Computed values

We ran DFT (r2SCAN) on SnBi₁₂O₂₀ (space group I23) and found that its pressure coefficient of the highest-frequency mode is 5.7 cm-1/GPa, its mode gamma of the highest-energy phonon is 0.53, its smallest Gruneisen parameter of phonon modes at 50 cm-1 and above is -0.4 and its volumetric elastic modulus is 60 GPa.
We ran DFT (r2SCAN) on Ga₃PdSr (space group Cmcm) and found that its pressure coefficient of the highest-frequency mode is 6.3 cm-1/GPa, its mode gamma of the highest-energy phonon is 2.19, its smallest Gruneisen parameter of phonon modes at 50 cm-1 and above is 0.7 and its volumetric elastic modulus is 73 GPa.
Measurements on MnCuO2 (C2/m) find a bulk modulus of 116 GPa (monoclinic distorted delafossite, powder, synchrotron XRD in diamond anvil cell). When monoclinic MnCuO₂ is calculated with r2SCAN+U, the pressure coefficient of the highest-frequency mode is 4.9 cm-1/GPa, the mode gamma of the highest-energy phonon is 0.80, the smallest Gruneisen parameter of phonon modes at 50 cm-1 and above is -0.31 and the volumetric elastic modulus is 112 GPa.
We ran DFT (r2SCAN) on LaPd2Ge2 (space group I4/mmm) and found that its pressure coefficient of the highest-frequency mode is 5.5 cm-1/GPa, its mode gamma of the highest-energy phonon is 2.84, its smallest Gruneisen parameter of phonon modes at 50 cm-1 and above is 1.8 and its volumetric elastic modulus is 113 GPa.
We ran DFT (r2SCAN) on WTi₇N₈ (space group Fm3̄m) (remark: In frozen waves, with the same functional and other k-points, the mode nearest to the one at 18i cm⁻¹ lies at 48i, so that frequency is doubtful) and found that its pressure coefficient of the highest-frequency mode is 3.5 cm-1/GPa, its mode gamma of the highest-energy phonon is 1.77, its smallest Gruneisen parameter of phonon modes at 50 cm-1 and above is 1.33 and its volumetric elastic modulus is 307 GPa.
When chondrodite Mg₅Si₂O₈F₂ is calculated with DFT (r2SCAN), the pressure coefficient of the highest-frequency mode is 5.4 cm-1/GPa, the mode gamma of the highest-energy phonon is 0.68, the smallest Gruneisen parameter of phonon modes at 50 cm-1 and above is 0.01 and the volumetric elastic modulus is 124 GPa.
When InCdPSe (space group R3m) is calculated with r2SCAN+rVV10, the pressure coefficient of the highest-frequency mode is 7.2 cm-1/GPa, the mode gamma of the highest-energy phonon is 1.46, the smallest Gruneisen parameter of phonon modes at 50 cm-1 and above is 0.9 and the volumetric elastic modulus is 62 GPa.
We ran r2SCAN+U on CrLi₂F₆ (space group P2₁/c) and found that its pressure coefficient of the highest-frequency mode is 5.1 cm-1/GPa, its mode gamma of the highest-energy phonon is 0.41, its smallest Gruneisen parameter of phonon modes at 50 cm-1 and above is -3.9 and its volumetric elastic modulus is 57 GPa.
When orthorhombic Ni₂BaP₄ is calculated with DFT (r2SCAN), the pressure coefficient of the highest-frequency mode is 8.1 cm-1/GPa, the mode gamma of the highest-energy phonon is 1.89, the smallest Gruneisen parameter of phonon modes at 50 cm-1 and above is -0.43 and the volumetric elastic modulus is 107 GPa.
When silver tetrathioarsenate (space group I4̄2m) is calculated with DFT (r2SCAN), the pressure coefficient of the highest-frequency mode is 7.1 cm-1/GPa, the mode gamma of the highest-energy phonon is 1.12, the smallest Gruneisen parameter of phonon modes at 50 cm-1 and above is 0.96 and the volumetric elastic modulus is 57 GPa.
Experiment gives ZrO2 (ZrO2 type, 7-coordinated, P21/c) a bulk modulus of 210 GPa. When ferroelectric orthorhombic zirconium oxide is calculated with DFT (r2SCAN), the pressure coefficient of the highest-frequency mode is 3.2 cm-1/GPa, the mode gamma of the highest-energy phonon is 0.91, the smallest Gruneisen parameter of phonon modes at 50 cm-1 and above is 0.32 and the volumetric elastic modulus is 205 GPa.
We ran DFT (r2SCAN) on Cs₂Sr₂C₃O₉ (space group I2₁3) and found that its pressure coefficient of the highest-frequency mode is 12.7 cm-1/GPa, its mode gamma of the highest-energy phonon is 0.38, its smallest Gruneisen parameter of phonon modes at 50 cm-1 and above is 0.01 and its volumetric elastic modulus is 45 GPa.